Computed values

With HSE06, we obtain for a Ta dopant on a W site (Ta_W) in amorphous O75W25 (mean over sites) (remark: this method missed its lab check; a learned potential made the glass; only 2 of 6 sites gave a value) a vertical level above valence band (charge -1 to 0) of -0.05 eV and a vertical level below conduction band (charge -1 to 0) of 3.77 eV.

With r2SCAN+U, we obtain for Cu3(OH)2F4 in P21/c, monoclinic an electrons per atom (filled shells, Cu 3d) of 9.1, a band centre from the valence band top (filled shells, Cu 3d) of -2.85 eV, an electrons per atom (filled shells, O 2p) of 5.1, a band centre from the valence band top (filled shells, O 2p) of -3.73 eV, an electrons per atom (filled shells, H 1s) of 0.3 and a band centre from the valence band top (filled shells, H 1s) of -6.38 eV.

With HSE06, we obtain for ordered Rb0.5Na0.5TaO3 in P4/mmm, tetragonal a calculated least direct gap of 3.78 eV, a calculated band gap with spin-orbit coupling of 3.47 eV and a calculated least direct gap with spin-orbit coupling of 3.78 eV.

Calculations on Ti6C2O in P42/mnm, tetragonal with r2SCAN yield a colour CIELAB (L*) of 74, a colour CIELAB (a*) of 0.00, a colour CIELAB (b*) of 0.00 and a colour CIELAB (C*) of 0.00.

Calculations on Mn2Pd4AlSn in R-3m, rhombohedral with r2SCAN yield a shear modulus of 44.9 GPa, a Young's modulus of 122 GPa, a Poisson ratio of 0.36, a density of 9.16 g/cm³, a hydrostatic bulk modulus of 145 GPa and a universal anisotropy index of 2.7.

With r2SCAN, we obtain for Nb2VGe2 in P4/mbm, tetragonal a states at the Fermi level of 0.41 per eV per atom.

With r2SCAN, we obtain for Fe4PdPt in F-43m, cubic (remark: metallic, and in good metals electrons carry most of the heat) a bulk over shear modulus of 2.12, a longitudinal sound speed of 5.26 km/s, a transverse sound speed of 2.83 km/s, a mean sound speed of 3.16 km/s, a Debye temperature of 400 K and a minimum lattice thermal conductivity of 1.1 W/(m K).

With r2SCAN, we obtain for Sr2Mn12P7 in P-6 a magnetisation of 0.080 T and a spin polarisation at Fermi level of 16 %.

With r2SCAN+rVV10, we obtain for InOCl in Pmmn, orthorhombic a gap slope with pressure of 10.8 meV/GPa, a calculated gap slope with log volume of -0.27 eV, a calculated least direct gap slope with log volume of -0.55 eV and a hydrostatic bulk modulus of 25.4 GPa.

Calculations on Ca2Cu7Al3 in P2/m with r2SCAN yield a mean Bader basin volume (Ca) of 13.2 Å³, a mean Bader basin volume (Cu) of 17.8 Å³ and a mean Bader basin volume (Al) of 12.5 Å³.

With r2SCAN and r2SCAN+rVV10, we obtain for ZnGaAlTe2Se2 in P1, triclinic a static dielectric constant of 9.9.

With r2SCAN+rVV10, we obtain for LaYTe2 in R3m a mean Bader basin volume (La) of 27.4 Å³, a mean Bader basin volume (Y) of 17.0 Å³ and a mean Bader basin volume (Te) of 40.7 Å³.

Calculations on SrPd3Ge in Imma with r2SCAN yield a reflectance (450 nm) of 52 %, a reflectance (550 nm) of 50 %, a reflectance (633 nm) of 51 % and a reflectance (650 nm) of 51 %.

With r2SCAN, we obtain for zircon GdVO4 a volume of 13.8 Å³ per atom. Experiment gives it a volume of 13.86 Å³/atom (293 K, diffraction).

Calculations on Rb2CdP2Se6 in P21/c with r2SCAN+rVV10 yield a field gradient Vzz (P) of 0.50 ×10²¹ V/m² and a field gradient's asymmetry (P) of 0.80.

With r2SCAN, we obtain for Cu3SeS2 in Cmcm, orthorhombic an interband ε2 (3 eV) of 4.6 and an interband ε2 (5 eV) of 8.1.

With r2SCAN, we obtain for Ta2Co3Ni3 in Pmmm, orthorhombic a formation energy of -0.20 eV per atom.

With HSE06, we obtain for GdPa2O6 in Immm a calculated gap of one spin of 5.11 eV.

Calculations on LaSeO3Cl in P21/m with LDA yield a shear modulus (Hill average) of 11.77 GPa, a Young's modulus (Hill average) of 32.21 GPa, a Poisson's ratio (Hill average) of 0.369, a longitudinal speed of sound in a polycrystal of 3.906 km/s and a transverse speed of sound in a polycrystal of 1.782 km/s.

With r2SCAN, we obtain for SrCaZnP2 in Cmc21, orthorhombic a static dielectric constant of 15.8.

With r2SCAN+rVV10 with HSE06 band edges, we obtain for C2/c Y2GeO5(10-1) on Fm-3m MgO(100) a valence offset (film less substrate) of -0.94 eV and a conduction offset (film less substrate) of -1.77 eV.

With r2SCAN, we obtain for Li2Ge4O9 in Pca21, orthorhombic a distance to the next valence band of 0.00 eV.

Calculations on the (101) surface of YBi2Cu2O4Se2 in I4/mmm (ending in O over Bi) with r2SCAN yield an outer atoms move out from slab middle (O) of -0.04 Å.

With r2SCAN, we obtain for Ba3MgRu2O9 in P-3m1 a highest phonon frequency of 744 cm-1, a mean phonon frequency of 316 cm-1, a Debye temperature of the mean phonon frequency of 606 K, a widest phonon gap of 24 cm-1, a zero point energy of 58.8 meV/atom and an isochoric specific heat at 298 K of 0.385 J/(g K).